Calculated properties

| Formula | Space group | Case | Theory | Calculated VBM–CBM gap [eV] | lab value |
|---|---|---|---|---|---|
| CuInSeS | Cc | - | HSE06 | 1.01 | CuInSeS (alloy, I-42d): band gap 1.2 eV |
| orthorhombic In4GaB2P7 | #44 | biaxially strained by +3% in the (010) plane | PBEsol | 0.23 | - |